Formula & Symmetry & System & Theory & Result & experiment \\
\hline
ZrTi$_2$Ni$_2$Pd$_2$As$_4$ & Pm & - & r2SCAN meta-GGA & energy above the convex hull 22 meV per atom; cohesive energy per atom 4.80 eV per atom; DOS at the Fermi level 0.19 per eV per atom; γ$_{bare}$ 5.1 mJ/(mol K²); D$_{calc}$ 7.60 g/cm^3 & - \\
Y3Mg2AgAu3 & Amm2 & - & r2SCAN meta-GGA & energy above the convex hull 0.0 meV per atom; cohesive energy per atom 3.93 eV per atom; DOS at the Fermi level 0.72 per eV per atom; γ$_{bare}$ 15.30 mJ/(mol K²); D$_{calc}$ 8.43 g/cm^3; ΔH$_f$ (incl. SOC) -0.749 eV per atom & - \\
ZnS (zinc monosulfide) & P3m1 & - & r2SCAN meta-GGA & volume V at T = 300 K 19.73 Å³/atom; density ρ at T = 300 K 4.10 g/cm^3; B$_{static}$ 78 GPa; bulk modulus of elasticity at 0 K 77 GPa; bulk modulus of elasticity at 300 K 76 GPa; Cp at 300 K 45.2 J/(mol K) & ZnS (16-layer polytype, P63mc): volume 19.78 Å³/atom (diffraction); ZnS (phase not stated): density 4.11 g/cm³ (Irtran-2), heat capacity 11 cal/(mol K); ZnS (sphalerite, F-43m): bulk modulus 77.1 GPa (298 K, adiabatic) \\
BaNi$_{10}$ & P$\bar{3}$ & element: Ba & a learned potential, harmonic, at constant volume, on a structure that the potential relaxed and DFT didn't & MLIP harmonic C$_V$(298 K) 254 J/(mol K) & - \\